First-principles data

Within PBEsol+DMFT, RuIn₂ in Fddd is found to have a coefficient of the T-linear term in the electronic heat capacity of 0.597 mJ/(mol K²).
Cr3Co4Zn in R-3m was studied in PBEsol+DMFT, where its coefficient of the T-linear term in the electronic heat capacity equals 193.92 mJ/(mol K²).
HfTiCSb in P6₃mc was studied in PBEsol+DMFT, where its coefficient of the T-linear term in the electronic heat capacity equals 5.620 mJ/(mol K²).
Within PBEsol+DMFT, Ta2Co3Cu in R-3m is found to have a coefficient of the T-linear term in the electronic heat capacity of 14.352 mJ/(mol K²).
TiPtGe in P42/mmc was studied in PBEsol+DMFT, where its coefficient of the T-linear term in the electronic heat capacity equals 3.066 mJ/(mol K²).
In the lab, TiSi2 (Fddd) shows a Sommerfeld coefficient of 3.36 mJ/(mol K²) (from 1.6 to 22 K, from the heat capacity, on a single crystal). C49 TiSi2 in Cmcm was studied in PBEsol+DMFT, where its coefficient of the T-linear term in the electronic heat capacity equals 1.806 mJ/(mol K²).
the ScNiCu(110) surface in I4mm (11.3 Å thick) was studied in PBEsol+DMFT, where its coefficient of the T-linear term in the electronic heat capacity equals 6.111 mJ/(mol K²).
the HfNb₃C₂N₂(010) surface in Cm (4.6 Å thick) was studied in PBEsol+DMFT, where its coefficient of the T-linear term in the electronic heat capacity equals 15.976 mJ/(mol K²).
Within PBEsol+DMFT, HfTiMoCo in P4mm is found to have a coefficient of the T-linear term in the electronic heat capacity of 12.824 mJ/(mol K²).
Within PBEsol+DMFT, LaCoGaSi in Cmcm is found to have a coefficient of the T-linear term in the electronic heat capacity of 9.716 mJ/(mol K²).
Within PBEsol+DMFT, TiCu3 in P4/mmm is found to have a coefficient of the T-linear term in the electronic heat capacity of 24.088 mJ/(mol K²).
Within PBEsol+DMFT, SnVS₃Se in P3m1 is found to have a coefficient of the T-linear term in the electronic heat capacity of 16.656 mJ/(mol K²).
A (112̄0)-cut slab of RuB (t ≈ 7 Å, outermost Ru atoms replaced with Os) was studied in PBEsol+DMFT, where its coefficient of the T-linear term in the electronic heat capacity equals 3.496 mJ/(mol K²).
Within PBEsol+DMFT, VAl₃ in Pm3̄m (at a pressure of 12 GPa) is found to have a coefficient of the T-linear term in the electronic heat capacity of 10.780 mJ/(mol K²).
HfNb in P2₁/m was studied in PBEsol+DMFT, where its coefficient of the T-linear term in the electronic heat capacity equals 7.092 mJ/(mol K²).
Within PBEsol+DMFT, TiRu₂Ni in P4/mmm is found to have a coefficient of the T-linear term in the electronic heat capacity of 12.040 mJ/(mol K²).
Within PBEsol+DMFT, LaMn2AlGaC in P4mm is found to have a coefficient of the T-linear term in the electronic heat capacity of 68.76 mJ/(mol K²).
Within PBEsol+DMFT, Hf2MoSiC4 in P3m1 is found to have a coefficient of the T-linear term in the electronic heat capacity of 8.528 mJ/(mol K²).
Nb₄Mo₂Co₇ in R3m (biaxially strained by +1.2% in the (0001) plane) was studied in PBEsol+DMFT, where its coefficient of the T-linear term in the electronic heat capacity equals 44.11 mJ/(mol K²).
RuCu₃Al₅ in I4̄m2 (-2.4% axial strain in the [100] direction) was studied in PBEsol+DMFT, where its coefficient of the T-linear term in the electronic heat capacity equals 11.808 mJ/(mol K²).
Within PBEsol+DMFT, VP₄ in C2/m is found to have a coefficient of the T-linear term in the electronic heat capacity of 7.535 mJ/(mol K²).
Within PBEsol+DMFT, MgHfTiAg in P4mm is found to have a coefficient of the T-linear term in the electronic heat capacity of 4.944 mJ/(mol K²).
Within PBEsol+DMFT, CoAgCu₄ in P4mm is found to have a coefficient of the T-linear term in the electronic heat capacity of 58.494 mJ/(mol K²).
Nb₂Si in I4/mcm (fixed Zr₂Si cell) was studied in PBEsol+DMFT, where its coefficient of the T-linear term in the electronic heat capacity equals 5.163 mJ/(mol K²).